Formula & Symmetry & System & Method & Remark & Result & measured \\
\hline
Cu2ZnSnSe4 & I-42m & - & r2SCAN meta-GGA & - & formation energy from the elements -0.47 eV/atom & Cu2ZnSnSe4 (I-4): formation enthalpy = -392 kJ/mol, or -0.5079 eV/atom (calorimetry of direct synthesis from the elements) \\
AgBaTe$_3$Y & #12 & - & r2SCAN+rVV10 & - & principal EFG component V$_{zz}$ at the Y site 1.95 ×10²¹ V/m²; electric field gradient asymmetry η at the yttrium nucleus 0.32 & - \\
Au$_2$Ga$_2$Zn & #194 & - & r2SCAN meta-GGA & - & Au 5d partial density of states at the Fermi level per eV per Au atom 0.082; Zn 3d partial density of states at the Fermi level per eV per Zn atom 0.008; Ga 4s partial density of states at the Fermi level per eV per Ga atom 0.094; Ga 4p partial density of states at the Fermi level per eV per Ga atom 0.41 & - \\
BaTe$_3$ & #113 & V$_\text{Te}$, site multiplicity 4, Wyckoff letter e, coordinates 0.2 0.7 0.5 & r2SCAN+rVV10 with HSE06 band edges & further charges may be stable & zero-phonon line (ZPL) for hole capture at q = -2 1.15 eV; Franck–Condon shift for hole capture at charge -2 0.49 eV; average vibrational quantum for hole capture by a center of charge -2 5 meV; Huang–Rhys factor S (lower bound, hole capture, q = -2) 94.4; ΔE$_b$ (classical, nonradiative hole capture, q = -2) 0.23 eV; peak photon energy emitted if hole capture by the -2 charge state is radiative 0.66 eV & - \\
HfVSe4 & P2/m & - & rVV10 & - & volume 23.3 Å³/atom & - \\
AgAl$_3$Sr$_2$ & #8 & - & r2SCAN meta-GGA & - & average Bader charge of Sr 1.30 e; average Bader charge of Ag -1.27 e; average Bader charge of Al -0.45 e & - \\
MgMoN2 & P63/mmc & - & r2SCAN meta-GGA & - & elastic compliance sum S$_{11}$ + S$_{12}$ at 0 K 1.44 1/TPa; s$_{13}$(0 K) -0.22 1/TPa; s$_{33}$(0 K) 1.91 1/TPa & - \\
S$_6$Sb$_2$V$_3$ & #193 & antimony-121 Mössbauer spectra & r2SCAN meta-GGA & - & chemical isomer shift of antimony with respect to InSb -5.14 mm/s; e²qQ for Sb -12.50 mm/s; principal EFG component V$_{zz}$ at the Sb site 28.5 ×10²¹ V/m²; electric field gradient asymmetry η at the antimony nucleus 0.02 & - \\